Computed values

compound; symmetry; system; expt.; theory; average volume per atom [Å3/atom]
Ag1 Ca6 Mg3; P2_1/m; -; -; r2SCAN meta-GGA; 32.3
Mn1 Ni1 O6 Tb2; P2_1/c; -; -; r²SCAN+U; 10.9
BeMgCdSSe2; Pmm2; 1 + 1 superlattice; -; r2SCAN meta-GGA; 22.6
Nb3 Pd1 Ti2; P-1; -; -; r2SCAN meta-GGA; 17.0
Ni4 Rh1 W1; F-43m; -; -; DFT (PBEsol); 11.5
GdYO3; Pnma; -; -; r2SCAN meta-GGA; 14.4
Al3 As3 In1 P1; Pmm2; -; -; GFN1-xTB (tight binding); 22.8
B1 O2 Rb1; R-3c; -; volume 16.12 Å³/atom (293 K, diffraction); r²SCANh; 16.1
Se2 Tl1 Y1; P6_3/mmc; -1% biaxial strain in the (0001) plane; -; DFT (PBEsol); 27.4
Co1 Mo4 Nb1; Cmm2; +0.8% biaxial strain in the (001) plane; -; HISS; 14.9
Cs1 La1 S4 Ti1; P2_1/m; -; -; r²SCAN+rVV10; 29.4
Cs1 I3 Pb1; Cmcm; +1.6% biaxial strain in the (001) plane; unstrained Cs1 I3 Pb1 (Pnma): volume 44.51 Å³/atom (295 K, diffraction); r2SCAN meta-GGA; 48.0
Ge3 Pb3 S2 Se2 Te2; Cm; -; -; HSE06 hybrid DFT; 28.1
Ca1 Mo2 O8 Tb1; I-4; -; -; r²SCAN+U; 12.7
C24H24N2O12; P-1; -; -; r²SCAN+rVV10; 8.4
C6 Si3 Sn1 Ti2; P1; -; -; HSE06 hybrid DFT; 12.4